DFT results

r2SCAN gives Ca4 Mg1 Sr5 Te10 (P-1) a ΔEf of -1.9 eV atom⁻¹. r2SCAN predicts that rutile VO2 has a ΔEf of -2.6 eV atom⁻¹. When it is measured, the formation enthalpy is -713 kJ/mol (tetragonal). r2SCAN predicts that Ba2 Bi1 Ge2 (P6_3/mmc) has a ΔEf of -0.7 eV atom⁻¹. rev-vdW-DF2 predicts that A15 V3Ga (Pm-3n) has a ΔEf of -0.2 eV atom⁻¹. r2SCAN gives Au2 O6 S1 (Pc) a ΔEf of -0.6 eV atom⁻¹. r2SCAN gives Ca4 N8 Pu3 Ti1 (R-3m) a ΔEf of -1.4 eV atom⁻¹. r2SCAN gives Ag8 In1 Zn4 (C2/m) a ΔEf of 0.0 eV atom⁻¹. r²SCAN+rVV10 gives Ni2 Rh1 Sc1 (P4/mmm) a ΔEf of -0.5 eV atom⁻¹. r²SCAN+rVV10 gives TiWO5 (P21/c) a ΔEf of -2.8 eV atom⁻¹. r2SCAN gives Cu2 Pd1 Sc6 (Immm) a ΔEf of -0.3 eV atom⁻¹. PET-OMat-S (machine-learned potential) gives Ga1 Ir1 (P2_1/c) a ΔEf of -0.3 eV atom⁻¹. When Ga1 Ir1 (Pm-3m) is measured, the formation enthalpy is -86.6 kJ/mol (by direct synthesis calorimetry). r2SCAN predicts that Sc2InYN4 (Cmmm) has a ΔEf of -1.5 eV atom⁻¹. r2SCAN predicts that K1 Li3 S12 U4 (Im-3) has a ΔEf of -1.5 eV atom⁻¹. B3LYP gives Ag3CuS2 (I41/amd) a ΔEf of -0.2 eV atom⁻¹. r²SCAN+rVV10 predicts that Ca2 Cu3 (P-3m1) has a ΔEf of 0.0 eV atom⁻¹. r2SCAN gives Ca2 Fr3 H7 (I4/mmm) a ΔEf of -0.4 eV atom⁻¹. PET-OMat-S (machine-learned potential) gives Ru6HfGe4 (P-6m2) a ΔEf of -0.2 eV atom⁻¹. r2SCAN predicts that Ge1 O6 Si2 (C2) has a ΔEf of -2.6 eV atom⁻¹. r2SCAN gives F8 Hg2 Mg1 Na1 (C2/m) a ΔEf of -2.2 eV atom⁻¹. r2SCAN gives NiRh12Ir3 (P4/mmm) a ΔEf of 0.0 eV atom⁻¹. r2SCAN predicts that Mg2Ti3O2N3 (I4/mmm) has a ΔEf of -2.3 eV atom⁻¹. PBEsol gives Y4AgAl3 (I4/mmm) a ΔEf of -0.4 eV atom⁻¹. r2SCAN predicts that Co3 V5 Y1 (Pmma) has a ΔEf of -0.1 eV atom⁻¹. rVV10 gives C1 Te2 (Pnma) a ΔEf of 1.1 eV atom⁻¹. revTPSS predicts that Mg5Pd (P-62m) has a ΔEf of -0.2 eV atom⁻¹. r2SCAN predicts that Fe13 Ga9 (C2/m) has a ΔEf of -0.1 eV atom⁻¹. LDA predicts that Nb2 O6 Sr1 (P-31m) (remark: doubtful: it includes the strain energy of another functional's geometry) has a ΔEf of -3.2 eV atom⁻¹. LDA gives C6H4F4Cl2N2 (P-1) (remark: doubtful: it includes the strain energy of another functional's geometry) a ΔEf of -0.6 eV atom⁻¹. r2SCAN gives Al4 La3 Pd4 (I-43m) a ΔEf of -0.8 eV atom⁻¹. rMS-RPBEl predicts that Au2 Ba1 Bi4 (Cmmm) (remark: doubtful: it includes the strain energy of another functional's geometry) has a ΔEf of -0.3 eV atom⁻¹. PET-MAD (a learned potential that was trained on r²SCAN), at its own relaxed structure and not DFT's gives Ru3 Sn7 (Im-3m) a ΔEf of -0.2 eV atom⁻¹. BEEF-vdW predicts that K3CdB5O10 (P21/c) has a ΔEf of -2.3 eV atom⁻¹.